Crystal & Symmetry & System & Functional & Remark & Result & measured \\
\hline
Ba$_5$Al$_5$Si & P$\bar{6}$m2, #187 & (10$\bar{1}$1) facet, terminated by BaAl over 2 Ba and, on the other side, terminated by Al over Ba & r2SCAN & - & surface energy γ̄ (mean of top and bottom surfaces) 0.63 J/m²; average isotropic surface stress (positive = tensile) 0.2 N/m & - \\
KBiMgIrO$_6$ & R3, #146 & - & HSE06 & - & atomic volume 12.7 Å3/atom & - \\
YZnGa & P6$_3$/mmc, #194 & (10$\bar{1}$0) facet, terminated by ZnGa over 2 Y & r2SCAN & - & displacement of surface zinc atoms away from the middle of the slab 0.10 Å; displacement of surface gallium atoms away from the middle of the slab 0.06 Å & - \\
LuV2O6 & P-1 & (011) surface, ending in O over O, O and V, from the bulk band edges & r2SCAN+U & - & conduction band minimum below the vacuum level 4.87 eV & - \\
CoPdPt$_{14}$ & Amm2, #38 & - & r2SCAN & - & mean Bader atomic volume of cobalt 10.1 Å³; mean Bader atomic volume of palladium 13.8 Å³; mean Bader atomic volume of platinum 15.6 Å³ & - \\
MgMn$_2$MoO$_6$ & Pna2$_1$, #33 & - & r2SCAN+U & - & crystal density 4.68 g cm⁻³; ΔE vs. competing phases 58 meV atom⁻¹ & - \\
TlSr$_2$FeO$_5$ & Cmc2$_1$, #36 & - & HSE06 & - & calculated E$_g$ 2.70 eV & - \\
(NH3OH)3PO4 & R3c & - & r2SCAN with spin–orbit coupling & - & magnitude of the valence-band spin splitting 0.00 meV; magnitude of the conduction-band spin splitting 0.00 meV & - \\
Mg$_2$GaSi & Amm2, #38 & -0.75% uniaxial strain along [100] & HSE06 & - & calculated E$_g$ 0.00 eV & - \\
filled skutterudite PrRu4P12 & - & - & revPBE+D3 & - & a-axis lattice constant 7.969 Å & a = 8.052 Å (filled skutterudite) \\
Fe$_6$SiC$_2$F$_6$ & P$\bar{3}$1m, #162 & - & r2SCAN+rVV10 & - & crystal density 4.861 g cm⁻³; average nearest-neighbor distance 2.052 Å; a-axis lattice constant 5.377 Å; unit cell dimension c 6.838 Å; average Fe-site bond length (6 nearest neighbors) 2.152 Å & - \\
Rb5OsO6 & C2/m & - & HSE06 & - & calculated E$_g$ 1.32 eV & - \\
La$_2$AcWO$_6$Cl$_3$ & P2$_1$/m, #11 & - & r2SCAN+rVV10 & - & crystal density 6.94 g cm⁻³; cohesive energy (E$_{coh}$) 6.51 eV per atom & - \\
Sr$_5$YS$_6$ & C2/m, #12 & - & r2SCAN+rVV10 & - & average Sr Bader charge 1.47 e; average Y Bader charge 1.95 e; average S Bader charge -1.55 e & - \\
Cr$_4$ZnC$_2$P & P$\bar{6}$m2, #187 & - & HSE06 & - & electronic density of states near the Fermi level (within about 0.4 eV) 0.497 states/eV per atom & - \\
C$_9$H$_{12}$N$_2$O$_2$S & P2$_1$, #4 & - & r2SCAN+rVV10 & - & bulk elastic modulus 13 GPa & - \\
Na$_3$PmEr$_2$S$_6$ & C2/m, #12 & - & r2SCAN shifted to the HSE06 gap & - & static index of refraction (electronic only) 2.22; electronic contribution to the dielectric constant 4.92; refractive index at a wavelength of 589 nm 2.32; birefringence in the long-wavelength limit 0.117; birefringence at a wavelength of 589 nm 0.145; V$_d$ 15 & - \\
C$_{12}$H$_{12}$O$_3$SeW & P$\bar{1}$, #2 & - & r2SCAN+rVV10 & - & V$_{zz}$ at the W nucleus -15.8 ×10²¹ V/m²; (V$_{xx}$ − V$_{yy}$)/V$_{zz}$ at the W site 0.72; V$_{zz}$ at the Se nucleus -50.8 ×10²¹ V/m²; (V$_{xx}$ − V$_{yy}$)/V$_{zz}$ at the Se site 0.60 & - \\
TaNi & Pmma, #51 & - & PBEsol & - & electronic density of states near the Fermi level (within about 0.4 eV) 0.873 states/eV per atom; polycrystalline shear modulus in the Voigt-Reuss-Hill approximation 63.11 GPa; Hill Young's modulus E$_H$ 173.2 GPa; maximum zone-centre phonon frequency ω$_{max}$ of the modelled cell 236.0 cm^-1; VRH Poisson's ratio 0.372; aggregate compressional wave velocity V$_P$ 4.648 km/s & - \\
Au$_5$Zn$_2$ & C2/c, #15 & - & r2SCAN & - & 5d orbital population per Au atom (occupied states) 9.8; mean energy of the filled gold 5d states measured from the Fermi level -4.67 eV; 3d orbital population per Zn atom (occupied states) 10; mean energy of the filled zinc 3d states measured from the Fermi level -7.77 eV & - \\
Na$_4$Y$_2$ScInSe$_8$ & C2/m, #12 & - & r2SCAN & - & atomic volume 24.6 Å3/atom & - \\
I4/mmm MoSi2(001) on P42/nmc HfO2(001) & - & - & r2SCAN+rVV10 & - & shortest film–substrate distance 1.71 Å; interface dipole Δ 0.41 eV & - \\
hexagonal FeGe & P6/mmm, #191 & -1.2% uniaxial strain along [1-100] & r2SCAN & without LO-TO splitting & maximum zone-center phonon frequency (no LO-TO splitting) 309 cm^-1 & unstrained FeGe (cubic B20, P213): highest zone-centre phonon = 290 cm⁻¹ (single crystal, far-infrared reflectivity) \\
Mg$_3$Cd$_2$Zn$_3$Se$_8$ & Pm, #6 & Cl substituting for Se (Cl$_{Se}$) (site 7 of 8), 1 in 16 & r2SCAN & - & a-axis lattice constant 7.252 Å; b-axis lattice constant 4.168 Å; unit cell dimension c 13.87 Å; avg. dopant–NN distance (4 neighbors) 2.684 Å; ΔV/V (per-atom volumes) 1.074 % & - \\